| Crystal | Symmetry | Case | measured | Method | Remark | Result |
|---|---|---|---|---|---|---|
| InAu8Ca3 | R3m, No. 160 | - | - | r²SCAN | - | In-site V_zz 1.37 ×10²¹ V/m²; η_Q(In) 0.00; magnitude of C_Q(In) 25.6 MHz; highest zero-field quadrupole resonance frequency of the In nuclei 4.26 MHz |
| ZnAuPdTi | F-43m, No. 216 | - | - | r²SCAN | - | DOS at E_F 0.74 per eV per atom |
| PtMnAsO6 | P-31c, No. 163 | - | - | r2SCAN+rVV10 | - | Wulff shape elongation 1; ECS flatness 1.341; percentage area of the main crystallographic form in the equilibrium habit 60 %; ⟨γ⟩_Wulff 1.24 J m⁻²; ΔE_f (5 nm particle) -1.215 eV per atom; degree of sphericity of the equilibrium crystal habit 0.93 |
| Ti2GeSi2 | Immm, No. 71 | - | - | TM | - | N(E) within ~0.2 eV of E_F 0.315 states/eV per atom |
| Sn6SiC | P3m1, No. 156 | - | - | rSCAN | - | N(E) within ~0.2 eV of E_F 0.237 states/eV per atom |
| GeAsTe3 | P2_1/m, No. 11 | - | - | r2SCAN+rVV10 | - | mean atomic volume 28.6 Å³ per atom |
| WPt9Ga2 | P4/mmm | - | - | r²SCAN | - | NN Pt–Ga separation 2.69 Å; Pt–Pt nearest-neighbor distance 2.74 Å; NN W–Pt separation 2.74 Å |
| Hg2GeSe4 | I-4, No. 82 | - | - | r2SCAN+rVV10 | - | elastic stiffness constant C16 3.1 GPa |
| Mg9YCa2 | R-3m, No. 166 | - | - | r²SCAN | - | volume-normalized absorption cross section of a small nanosphere in water (400–700 nm) 20 μm²/μm³; volume-normalized absorption cross section of a small nanosphere in water (700–1350 nm) 4.1 μm²/μm³ |
| Rh2SrGe2 | I4/mmm, No. 139 | n-type conduction | - | r2SCAN + SOC | The undoped crystal's own electrons and holes change the coefficient by 10 μV/K or more up to 10²¹ per cm³ at 300 K, up to 10²¹ at 600 K and up to 10²¹ at 900 K, and the second set's often at heavier doping and lower temperature too. Those values hang on the overlap, and on giving electrons and holes the same relaxation time | thermopower at 300 K for a doping level of 1e+18 cm⁻³ -1 uV/K; thermopower at 300 K for a doping level of 1e+19 cm⁻³ -1 uV/K; thermopower at 300 K for a doping level of 1e+20 cm⁻³ -1 uV/K; thermopower at 300 K for a doping level of 1e+21 cm⁻³ 0 uV/K |
| Sn2Ag3Sr2 | C2/m, No. 12 | - | - | r²SCAN | - | ⟨V_Bader⟩(Sr) 20.6 Å³; ⟨V_Bader⟩(Ag) 25.4 Å³; ⟨V_Bader⟩(Sn) 33.2 Å³ |
| Y2SeS2 | Pnma, No. 62 | - | - | HSE06+D3 | - | theoretical lowest direct bandgap 1.19 eV; theoretical band gap with SOC 1.12 eV; ρ 5.00 g/cm3; E_hull (compound itself excluded from the hull) -4 meV/atom |
| MnLiBr4 | P2/m, No. 10 | - | - | r2SCAN+U+rVV10 | - | μ_Mn 4.04 μ_B |
| In2B5Sb7 | R3m | - | - | HSE | - | N(E) within ~0.4 eV of E_F 0.167 states/eV per atom |
| cubic CaS(100) covered by trigonal SrMg2Bi2(0001) | - | - | - | r2SCAN+rVV10 with HSE06 band edges | - | band offset VBM(SrMg2Bi2) − VBM(CaS) 2.92 eV; band offset CBM(SrMg2Bi2) − CBM(CaS) 0.0920 eV |
| CuPtTi2 | P4/mmm, No. 123 | - | - | r²SCAN | - | shear modulus 59.3 GPa; Young modulus 159 GPa; ν 0.34; ρ 9.94 g/cm3; bulk modulus (K) 162 GPa; universal elastic anisotropy (A_U) 1.2 |
| rhombohedral NaInS2(10-14)/cubic Mg2Ge(111) | - | - | - | r2SCAN+rVV10 | - | ideal work of separation 0.78 J m⁻²; shortest film–substrate distance 2.46 Å; interface dipole (ID) 0.38 eV |
| Cu4RhNi | P4/mmm, No. 123 | - | - | r²SCAN | - | reflectance (λ = 450 nm) 58 %; reflectance (λ = 550 nm) 63 %; reflectance (λ = 633 nm) 66 %; reflectance (λ = 650 nm) 67 % |
| HfTeSe | C2/m, No. 12 | - | - | r2SCAN+rVV10 | - | phonon free energy F_ph(50 K) 22 meV/atom; phonon free energy F_ph(100 K) 16 meV/atom; phonon free energy F_ph(200 K) -10 meV/atom; phonon free energy F_ph(298 K) -47 meV/atom; phonon free energy F_ph(600 K) -204 meV/atom; phonon free energy F_ph(1000 K) -473 meV/atom |
| ZnMg14CaO16 | P4/mmm, No. 123 | - | - | r²SCAN | - | Ca-site V_zz -3.98 ×10²¹ V/m²; η_Q(Ca) 0.00; magnitude of C_Q(Ca) 3.93 MHz; highest zero-field quadrupole resonance frequency of the Ca nuclei 0.841 MHz; Zn-site V_zz 0.80 ×10²¹ V/m²; η_Q(Zn) 0.00 |
| Bi4Si3O12 | I-43d | V substituting for Si, 1 in 6 | undoped Bi4Si3O12 (I-43d): optical gap = 4.35 eV (single crystal, transmission cut-off wavelength) | HSE | doubtful | theoretical largest energy gap near the Fermi level 3.030 eV |
| ThBaBr6 | Pmma, No. 51 | - | - | r2SCAN+rVV10 | - | Ba-site V_zz 5.67 ×10²¹ V/m²; η_Q(Ba) 0.41; magnitude of C_Q(Ba) 32.4 MHz; highest zero-field quadrupole resonance frequency of the Ba nuclei 16.6 MHz; Th-site V_zz 11.0 ×10²¹ V/m²; η_Q(Th) 0.36 |
| Ga2AgPd2Sc | P-3m1, No. 164 | - | - | N12 | doubtful: it includes the strain energy of another functional's geometry | E_f -0.64 eV per atom |
| SnIn2Te2 | C2/m, No. 12 | - | - | r2SCAN+rVV10 | - | reflectance (λ = 450 nm) 62 %; reflectance (λ = 550 nm) 63 %; reflectance (λ = 633 nm) 63 %; reflectance (λ = 650 nm) 63 % |